{"formula": "rhombohedral Ba₂LaO₆Sb", "sg": "R3̄, No. 148", "xc": "GAM", "V/N [Å^3/atom]": 16.6}
{"formula": "Sr3Cu4Sn4", "sg": "I-43m", "xc": "r2SCAN meta-GGA", "V/N [Å^3/atom]": 24.0}
{"formula": "VCo2Zn", "sg": "P4/mmm", "xc": "HSE06 hybrid DFT", "V/N [Å^3/atom]": 11.4}
{"formula": "monoclinic O₈P₂SrTi", "sg": "C2/m, No. 12", "xc": "r2SCAN meta-GGA", "V/N [Å^3/atom]": 12.9, "measured": "O8P2SrTi (C2/c): volume = 12.90 Å³/atom (293 K, diffraction)"}
{"formula": "monoclinic Ag₂S₄SiZn", "sg": "Pc, No. 7", "xc": "HSE06 hybrid DFT", "V/N [Å^3/atom]": 21.1}
{"formula": "orthorhombic intermetallic Pt₂Ag₅Au₅", "sg": "Pmmm, No. 47", "case": "+2% uniaxial deformation along [010]", "xc": "EAM (force field)", "V/N [Å^3/atom]": 16.4}
{"formula": "monoclinic C₁₀H₈Br₂Cl₂CuN₂", "sg": "P2₁/c, No. 14", "xc": "r2SCAN+rVV10", "V/N [Å^3/atom]": 12.4}
{"formula": "tetragonal Sr₂Nb₂O₅ (strontium niobium oxide)", "sg": "I4/mmm, No. 139", "xc": "r2SCAN meta-GGA", "V/N [Å^3/atom]": 14.2}
{"formula": "orthorhombic ordered LaGe₀.₅Si₀.₅", "sg": "Amm2, No. 38", "xc": "r2SCAN meta-GGA", "V/N [Å^3/atom]": 26.4}
{"formula": "monoclinic SrSc₄O₆ (strontium scandium oxide)", "sg": "C2/m, No. 12", "xc": "r2SCAN meta-GGA", "V/N [Å^3/atom]": 12.0}
{"formula": "MnPt9Sn2", "sg": "P4/mmm", "xc": "r2SCAN meta-GGA", "V/N [Å^3/atom]": 15.9}
{"formula": "LiRu7Rh4", "sg": "P-6m2", "xc": "r2SCAN meta-GGA", "V/N [Å^3/atom]": 13.6}
{"formula": "tetragonal intermetallic Pt₈Ag", "sg": "I4/mmm, No. 139", "xc": "GFN1-xTB (tight binding)", "V/N [Å^3/atom]": 17.4}
{"formula": "trigonal La₃YS₆ (lanthanum yttrium sulfide)", "sg": "P3m1, No. 156", "xc": "GAM", "V/N [Å^3/atom]": 26.8}
{"formula": "wurtzite MgTe", "case": "-3% uniaxial deformation along [112̄0]", "xc": "HSE06 hybrid DFT", "V/N [Å^3/atom]": 33.3, "measured": "unstrained MgTe (P63mc): volume = 33.00 Å³/atom (diffraction)"}
{"formula": "cubic Cs₂KCoH₆ (cesium potassium cobalt hydride)", "sg": "Fm3̄m, No. 225", "xc": "DFT-LDA", "V/N [Å^3/atom]": 14.8}
{"formula": "orthorhombic C₉H₉ClO", "sg": "Fdd2, No. 43", "xc": "r2SCAN+rVV10", "V/N [Å^3/atom]": 9.8}
{"formula": "cubic Rb₂KRhH₆ (rubidium potassium rhodium hydride)", "sg": "Fm3̄m, No. 225", "xc": "r2SCAN meta-GGA", "V/N [Å^3/atom]": 15.6}
{"formula": "tetragonal Fr₄Na₄SeTe₃", "sg": "I4mm, No. 107", "case": "+2% uniaxial deformation along [110]", "xc": "HSE06 hybrid DFT", "V/N [Å^3/atom]": 40.6}
{"formula": "orthorhombic intermetallic Sr₂AuZn", "sg": "Amm2, No. 38", "xc": "vdW-DF2", "remark": "doubtful: it relaxed to a cell whose proportions differ from the given one's by over 8%", "V/N [Å^3/atom]": 32.8}
{"formula": "cubic GeMg₂S₄", "sg": "Fd3̄m, No. 227", "xc": "SevenNet-0 (machine-learned potential)", "V/N [Å^3/atom]": 20.0}
{"formula": "monoclinic intermetallic FePd₄In", "sg": "C2/m, No. 12", "xc": "r2SCAN meta-GGA", "V/N [Å^3/atom]": 15.3}
{"formula": "tetragonal intermetallic ScHfZnGa", "sg": "P4mm, No. 99", "xc": "r2SCAN meta-GGA", "V/N [Å^3/atom]": 18.1}
{"formula": "tetragonal ordered BeSe₀.₄Te₀.₆", "sg": "I4̄m2, No. 119", "xc": "TM", "V/N [Å^3/atom]": 19.9}
{"formula": "monoclinic intermetallic Mn₂Co₅", "sg": "C2/m, No. 12", "xc": "r2SCAN meta-GGA", "remark": "doubtful", "V/N [Å^3/atom]": 11.7}
{"formula": "orthorhombic F₃ISn₂", "sg": "Cmcm, No. 63", "xc": "r2SCAN meta-GGA", "V/N [Å^3/atom]": 23.1, "measured": "volume = 22.97 Å³/atom (diffraction)"}
{"formula": "triclinic GeRb₄SiTe₆", "sg": "P1, No. 1", "xc": "r2SCAN+rVV10", "V/N [Å^3/atom]": 40.3}
{"formula": "Pd2P", "sg": "Fm-3m", "xc": "r2SCAN meta-GGA", "V/N [Å^3/atom]": 15.3}
{"formula": "Al₂Ge₃Mn₃O₁₂ garnet", "xc": "r2SCAN+U", "V/N [Å^3/atom]": 10.5}
{"formula": "tetragonal In₂GaAlN₄ (indium gallium aluminum nitride)", "sg": "P4̄2m, No. 111", "case": "biaxially strained by -2% in the (001) plane", "xc": "PET-OMat-S (machine-learned potential)", "V/N [Å^3/atom]": 13.2}
{"formula": "cubic MoGaF₆ (molybdenum gallium fluoride)", "sg": "Fm3̄m, No. 225", "xc": "MACE-MPA-0 (machine-learned potential)", "V/N [Å^3/atom]": 16.1}
{"formula": "cubic ordered W₀.₂₅Mo₀.₇₅", "sg": "Pm3̄n, No. 223", "xc": "r2SCAN meta-GGA", "V/N [Å^3/atom]": 15.9}